r2SCAN+U predicts that MoFe$_4$Ba$_3$O$_{12}$ (C2) has a lead of parallel spins over the best other order of -316 meV per magnetic atom. r2SCAN+rVV10 predicts that Nb$_2$RuCsS$_3$ (Pm) has a net moment of 0.00 μB per atom. PBEsol predicts that ordered NbFeSb$_{0.5}$As$_{0.5}$ (P$\bar{4}$m2) has a mean electron mass of 0.29 electron masses. HSE06+TS (on r2SCAN+rVV10's structures) predicts that TaSeCl$_3$ (Cmce) (scheme: MBD-FI, parts: layers) has an exfoliation energy in HSE06+TS of 15.4 meV/Å². PBEsol gives CuMgGe (P4/nmm) a net moment of 0.00 μB per atom. r2SCAN+U predicts that Mn$_2$F$_5$ (C2/m) has a largest atomic moment of 4.08 μB, a magnetisation of 0.00 T and a lead of parallel spins over the best other order of -8 meV per magnetic atom. r2SCAN gives ZnCr2Se4 (Fd-3m) a largest atomic moment of 2.92 μB and a magnetisation of 0.48 T. Experiment gives ZnCr2Se4 (Fd-3m) an ordered moment of 3 μB (for Cr, 4.2 K) and a saturation moment per atom of 0.8571 μB (spinel, 2 K, magnetisation). the Bethe-Salpeter equation (on r2SCAN's bands) gives CuCsF$_4$ (I4/mcm) a binding energy of the lowest singlet exciton by the Bethe-Salpeter equation of 4.425 eV, a separation of the lowest singlet from the first that isn't dark of 1652 meV and a height of the lowest singlet exciton above the lowest triplet of 873.7 meV. DD-RSH-CAM with spin-orbit coupling gives Sn$_2$P$_2$Se$_6$ (Pc) a calculated excess of the least direct gap over the band gap by DD-RSH-CAM of 0.17 eV. r2SCAN predicts that NbNa$_5$O$_5$ (C2/c) has an energy of formation of -2.15 eV per atom. PBEsol gives ZrTiN2 (P-6m2) a resistivity at 300 K of 15.8 μΩ cm. r2SCAN+rVV10 predicts that Bi$_2$BaLi$_2$ (I4/mmm) (species: O2) has an energy given off on taking up O2 of 8.58 eV per molecule and a mass that the first step takes up as O2 of 2.8 %. r2SCAN+rVV10 predicts that hexagonal Rb3Bi (P63/mmc) has a bulk modulus of 11 GPa. r2SCAN+rVV10 predicts that SnPbI$_4$ (Pmm2) has a net moment of 0.00 μB per atom. HSE06 gives CsPSe$_2$ (C2/m) a volume of 42.0 Å³ per atom. r2SCAN predicts that HfNbC2 (P4/mmm) has an elastic constant C13 of 115.4 GPa, an elastic constant C33 of 621.3 GPa, an elastic constant C44 of 193.3 GPa, a Drude plasma energy (mean over directions) of 6.217 eV, a Drude plasma energy (in the basal plane) of 5.970 eV and a Drude plasma energy (along c) of 6.684 eV.